DFT results

| Compound | Symmetry | Case | Functional | Remark | Result | expt. |
|---|---|---|---|---|---|---|
| CsSrAsSe4 (100) | P2_12_12_1 | - | r2SCAN+rVV10 | - | E_vac − E_VBM 4.13 eV | - |
| Ca6RuN5 | Cmcm | 99Ru Mössbauer spectrum | r²SCAN | - | ruthenium isomer shift referenced to metallic ruthenium 0.28 mm/s; quadrupolar coupling constant at the Ru nucleus 0.81 mm/s; electric field gradient V_zz at Ru 10.5 ×10²¹ V/m²; asymmetry parameter of the electric field gradient at Ru 0.47 | - |
| YNi4Pt | F-43m | - | r²SCAN | - | yttrium site moment -0.08 μB; nickel site moment 0.56 μB; platinum site moment 0.18 μB | - |
| tetragonal perovskite Bi2ZnVO6 | - | - | r2SCAN+U | - | T_N 3.5 K; T_MFA 5.0 K; Curie–Weiss temperature -4.8 K; energy width of the spin-wave spectrum 2.8 meV; spin-wave velocity along the fastest direction 1.2 km s⁻¹ | - |
| InSnBSe5 | P1 | - | r2SCAN+rVV10 | - | density 5.55 g/cc; E_hull (compound itself excluded from the hull) 38 meV atom⁻¹; cohesive energy per atom 3.64 eV atom⁻¹ | - |
| monoclinic CaGe2O5 | - | -3% uniaxial strain parallel to [010] | r²SCAN | - | E(ε) − E(0) 8.518 meV atom⁻¹; stress along the uniaxial loading direction (positive for tension) -7.948 GPa | - |
| NpAl3 | Pm-3m | +3% uniaxial strain parallel to [110] | PBEsol | not the ground state | density 6.954 g/cc; average nearest-neighbor distance ⟨d_NN⟩ 2.977 angstrom; smallest first-neighbour distance of aluminum 2.977 angstrom; longest center-to-vertex distance in the Al coordination polyhedron 3.068 angstrom; average transverse strain -0.680 % | unstrained NpAl3 (Pm-3m): density 6.817 g/cm³ (X-ray density) |
| LuTaO4 | I-4m2 | - | r²SCAN | - | V/N 14.2 Å^3/atom | LuTaO4 (P2/c): volume 11.92 Å³/atom (diffraction) |
| TaPt2S4Te2 | C2/m | - | r²SCAN | - | V/N 23.8 Å^3/atom | - |
| AgCuSc2O4 | P-6m2 | - | r²SCAN | - | in-plane (ab) electron effective mass 2.1 m0; electron effective mass along c 0.51 m0 | - |
| SrGeOSe2 | P2_12_12_1 | - | r²SCAN | - | bulk elastic modulus 25 GPa | - |
| Ba4PtLi | C2/m | - | HSE06 | - | calculated band gap 0.00 eV | - |
| Ba2ZnAs2 | Cmc21 | - | r2SCAN+rVV10 | - | electric field gradient V_zz at Zn 10.8 ×10²¹ V/m²; asymmetry parameter of the electric field gradient at Zn 0.07; magnitude of e²qQ/h at the Zn site 31.9 MHz; frequency of the uppermost Zn NQR line 9.55 MHz | - |
| ordered In0.5Ga0.5N | I-42d | - | r2SCAN + SOC | The undoped crystal's own electrons and holes change the coefficient by 10 μV/K or more up to 10¹⁹ per cm³ at 900 K, and the second set's often at heavier doping and lower temperature too. Those values hang on the gap, and on giving electrons and holes the same relaxation time. r2SCAN usually makes a gap too narrow. HSE06 gives these bands a gap of 1.50 eV | intrinsic electrical conductivity divided by the relaxation time at 600 K 0.0033 ×10¹⁸ per Ω m s; intrinsic electrical conductivity divided by the relaxation time at 900 K 0.076 ×10¹⁸ per Ω m s | - |
| BaAu2Sb2 | P2_1/m | - | r2SCAN+rVV10 | - | ρλ along the worst axis 51.3 ×10⁻¹⁶ Ω m² | - |
| PbTe3 | I4/mmm | - | r2SCAN+rVV10 | - | DOS-weighted average of E − E_F over occupied Te 5p states -3.02 eV | - |
| BaLa2CoS5 | I4/mcm | at 600 K | r²SCAN | - | 3rd-order/2nd-order force ratio in percent for thermal displacements with classical statistics 26; percentage contribution of four-phonon processes to the scattering of heat-carrying phonons 14; percentage contribution of tunneling to thermal conductivity 31 | - |
| SrAgAsO4 | Cmcm | Sr antisite on the Ag site (Sr_{Ag}), in equilibrium with the host's decomposition products | r2SCAN with HSE06 band edges | - | formation energy for E_F in the middle of the band gap 0.86 eV | - |
| Ca5PtAg4 | P4/mmm | - | r²SCAN | - | Ca 3d PDOS at E_F (states/eV/Ca atom) 0.69; Pt 5d PDOS at E_F (states/eV/Pt atom) 0.10; Ag 4d PDOS at E_F (states/eV/Ag atom) 0.028 | - |
| CuMgO2 | Cmme | - | HSE06 | - | calculated band gap 3.03 eV | - |
| MoSbOF9 | P2_1/c | - | r2SCAN+rVV10 | - | electron effective mass along c 32 m0; effective electron mass in the b direction 35 m0 | - |
| TlI-type tin monosulfide | - | erbium on the tin site | HSE06 | By its imaginary polar vibration the perfect crystal would distort at 0 K, and these numbers are for the undistorted form; 4f levels left out | (1+/0) charge transition level above the VBM 0.56 eV; (1+/0) charge transition level below the CBM 0.00 eV | - |
| RbTl3I4 | Cmmm | - | r2SCAN+rVV10 shifted to the HSE06 gap | - | n_∞ 2.19; ε_∞ 4.78; n at 589 nm 2.33; long-wavelength birefringence 0.004; optical birefringence at 589 nm 0.006; Abbe value 11 | - |
| SrPt2Zn2 | I4/mmm | - | r²SCAN | - | imaginary part of the dielectric constant due to interband transitions at 3 eV 12; imaginary part of the dielectric constant due to interband transitions at 5 eV 4.9 | - |